Task: estimate the DFT (PBEsol) result for CuAl2-type iron digermanide (-2.4% [001] uniaxial strain).
Answer: magnetic moment 0.4 μB per atom

Task: estimate the DFT (r2SCAN) result for bismuth niobate (I4_1/a).
Answer: calculated least direct gap with spin-orbit coupling 3.16 eV
In the lab, BiNbO4 (P-1) shows a band gap of 3.36 eV (powder, diffuse reflectance).

Task: estimate the DFT (r2SCAN) result for Rh3Bi (Pm-3m).
Answer: reflectance (450 nm) 70 %, reflectance (550 nm) 73 %, reflectance (633 nm) 66 % and reflectance (650 nm) 65 %

Q: What does r2SCAN+U give for CeTaV2O6 (R3)?
A: The electron density of states mass is 7.9 m_e, the effective density of conduction states at 300 K is 5.6e+20 per cm³, the distance to the next conduction band of its spin is 0.12 eV, the distance to the conduction bottom of the other spin is 0.11 eV, the hole density of states mass is 30 m_e and the effective density of valence states at 300 K is 4.1e+21 per cm³.

Task: estimate the DFT (r2SCAN) result for ScZr2Ru5B2 (P4/mbm).
Answer: states at the Fermi level per eV per atom of its element (Sc 3d) 0.29, states at the Fermi level per eV per atom of its element (Zr 4d) 0.52, states at the Fermi level per eV per atom of its element (Ru 4d) 0.73 and states at the Fermi level per eV per atom of its element (B 2p) 0.18

Q: What does DFT (r2SCAN) give for Hf2Ni (I4/mcm)?
A: The mean Bader basin volume (Hf) is 17.8 Å³ and the mean Bader basin volume (Ni) is 17.6 Å³.

Q: What does DFT (r2SCAN) give for Sc2GaGe (P21/m)?
A: The states at the Fermi level is 0.62 per eV per atom.

Task: estimate the DFT (r2SCAN) result for Ca2CuZn2As3 (P6_3/mmc) (evaluated at temperature T = 300 K).
Answer: cubic forces at classical thermal displacements percent of harmonic 24, four phonon percent of heat carrying phonons scattering 7 and tunnelling percent of conductivity 5